Simulation summary

With HSEsol, we obtain for VCu₂ (Cmcm, #63) a density of states N(E) averaged over approximately EF ± 0.4 eV of 0.422 states/eV per atom and a highest Γ-point phonon frequency of the simulation cell of 310.1 cm-1. With r²SCAN+rVV10, we obtain for C₁₄H₇NaO₈ (P1̄, #2) a m* of holes at 7° from the a-axis of 2.9 m0, an effective hole mass at 13 degrees from the direction perpendicular to the a–c plane of 16 m0 and a mh* (5° from c*) of 46 m0. Calculations on Zr₄S₅Te₃ (Pm, #6) with PET-MAD-S 1.6 (machine-learned potential) (remark: doubtful: it includes the strain energy of another functional's geometry) yield a formation energy from the elements of -1.55 eV atom⁻¹. Calculations on Ca₃Au₄Zn₄ (Immm, #71) with r2SCAN yield an interband imaginary permittivity ε″ at 3 eV of 5.3 and an interband imaginary permittivity ε″ at 5 eV of 5.1. With r²SCAN+SOC, we obtain for free holes in MgTe₂O₅ (Pbcn, #60) a thermopower at 300 K for a doping level of 1e+18 cm⁻³ of 468 uV/K, a thermopower at 300 K for a doping level of 1e+19 cm⁻³ of 274 uV/K, a thermopower at 300 K for a doping level of 1e+20 cm⁻³ of 106 uV/K and a thermopower at 300 K for a doping level of 1e+21 cm⁻³ of 25 uV/K. With r2SCAN, we obtain for Fe₂Pd₆Ge (Fmmm, #69) an average Bader volume of Fe of 10.2 Å3, an average Bader volume of Pd of 16.2 Å3 and an average Bader volume of Ge of 12.6 Å3. Calculations on MgSb2S4 (Pnma) with r²SCAN+rVV10 yield a cell volume per atom of 22.7 A^3/atom. With r2SCAN, we obtain for CaMg₇Ag₅ (Imm2, #44) a real part of the relative permittivity at 633 nm of -18 and an imaginary part of the dielectric constant at a wavelength of 633 nm of 6.6. With r2SCAN, we obtain for LaAu₂Si (Cmcm, #63) an unscreened Drude plasma frequency ħω_p of 3.86 eV, a lowest bare plasma energy over all polarisations of 3.39 eV, a lowest-energy plasmon of 12.99 eV, a percentage of solar radiation absorbed by an opaque slab of 45 %, a fraction of daylight transmitted by a 10-nm-thick film of 21 % and a hyperbolic bandwidth of 0.00 eV. Calculations on NaBa₂Ni₃O₆ (Fmmm, #69) with r2SCAN yield an a of 8.296 Å, a unit-cell edge length b of 11.20 Å and a length of lattice vector c of 14.32 Å. In experiments on NaBa2Ni3O6 (Fmmm), a = 8.31, b = 11.22, c = 14.397 Å (diffraction, on the paper's own axes). Calculations on hexagonal lithium cadmium borate (for T = 600 K) with r2SCAN yield a median group velocity of heat-carrying phonons along the direction of highest thermal conductivity of 2.8 km s⁻¹ and a median relaxation time of heat-carrying phonons along the highest-κ direction of 2.9 ps. With PET-OMat-S (machine-learned potential), we obtain for PtCu₂Al (F4̄3m, #216) a lowest optical-branch frequency at the BZ center (negative for an imaginary mode) of 125.0 cm-1. Calculations on a self-trapped hole (STH) in MgTiIrAl (F4̄3m, #216) with r2SCAN (remark: no self-trapped carrier was found) yield a stabilisation energy of the self-trapped state of 0.00 eV. Calculations on free holes in Cs₃HSe₂O₈ phase III with HSE06+SOC (remark: The holes are so heavy that they may hop rather than move in bands, which the calculation assumes) yield a thermopower at 300 K for a doping level of 1e+18 cm⁻³ of 783 uV/K, a thermopower at 300 K for a doping level of 1e+19 cm⁻³ of 585 uV/K, a thermopower at 300 K for a doping level of 1e+20 cm⁻³ of 387 uV/K and a thermopower at 300 K for a doping level of 1e+21 cm⁻³ of 190 uV/K. With HSE06+D3, we obtain for 2H-tin(IV) sulfide (P3̄m1, #164) (+1.5% shear, axes [0001] and [112̄0]) an average nearest-neighbor distance ⟨dNN⟩ of 2.556 Å, a shortest Sn–neighbor distance in the first coordination shell of 2.556 Å and a longest Sn–neighbour distance in the first coordination sphere of 2.559 Å. Calculations on Sc₄GaS₂ (Cmcm, #63) with r2SCAN yield an unscreened Drude plasma frequency ħω_p of 2.45 eV, a lowest bare plasma energy over all polarisations of 1.68 eV, a lowest-energy plasmon of 16.89 eV, a percentage of solar radiation absorbed by an opaque slab of 50 %, a fraction of daylight transmitted by a 10-nm-thick film of 34 % and a hyperbolic bandwidth of 0.00 eV. With r²SCAN, with independent particles, we obtain for TaWB₂ (Amm2, #38) (gap: HSE06, wavelength: 193, period: 100, width: 30, height: 150) a refractive index n of the film at 193 nm of 2.20 and an extinction coefficient κ of the film at a wavelength of 193 nm of 2.33. With a learned potential, on a structure that the potential relaxed and DFT didn't, we obtain for ZnPt₂Al₂O₅HF (P3m1, #156) a V_MLIP (MLIP-relaxed geometry, not DFT-relaxed) of 9.90 A^3/atom, a formation energy from a machine-learning potential on its own relaxed structure without DFT relaxation of -2.061 eV atom⁻¹ and a MLIP energy above competing phases (MLIP-relaxed structure, no DFT relaxation) of 148 meV atom⁻¹. Calculations on Lu2Pt10AsP (I4/mmm) with r2SCAN yield a formation energy from the elements of -0.86 eV atom⁻¹. Calculations on ScTiCo (P4/nmm, #129) with r2SCAN yield a maximum ρλ over the transport axes of 11.8 ×10⁻¹⁶ Ω m². With HSE06, we obtain for Y₂PdSe (R3̄m, #166) a density of states N(E) averaged over approximately EF ± 0.2 eV of 0.556 states/eV per atom and an average Fermi velocity of 4.178 10⁵ m/s. Calculations on UCoAl (P-62m) with r2SCAN yield a U 6d partial density of states at the Fermi level per eV per U atom of 0.45, a U 5f partial density of states at the Fermi level per eV per U atom of 1.26, a Co 3d partial density of states at the Fermi level per eV per Co atom of 0.30 and an Al 3p partial density of states at the Fermi level per eV per Al atom of 0.27. Calculations on In₃AsTeSe₂ (Cm, #8) with r²SCAN+SOC (remark: The undoped crystal's own electrons and holes change the coefficient by 10 μV/K or more up to 10¹⁹ per cm³ at 900 K, and the second set's often at heavier doping and lower temperature too. Those values hang on the gap, and on giving electrons and holes the same relaxation time. r2SCAN usually makes a gap too narrow. HSE06 gives these bands a gap of 1.10 eV) yield a S (undoped, highest-σ direction, 600 K) of -238 uV/K, a S (undoped, highest-σ direction, 900 K) of -164 uV/K, an intrinsic Seebeck coefficient along the second most conductive axis at 600 K of -555 uV/K, an intrinsic Seebeck coefficient along the second most conductive axis at 900 K of -393 uV/K, a Seebeck coefficient S of the undoped material at 600 K along the principal axis of lowest conductivity of -592 uV/K and a Seebeck coefficient S of the undoped material at 900 K along the principal axis of lowest conductivity of -408 uV/K. Calculations on TiO₂ (titania) (Pmmn, #59) with MACE-MPA-0+D3(BJ) (machine-learned potential) yield a formation energy from the elements of -3.16 eV atom⁻¹. In experiments on TiO2 (phase not stated), the formation enthalpy is -944.7 kJ/mol (298 K).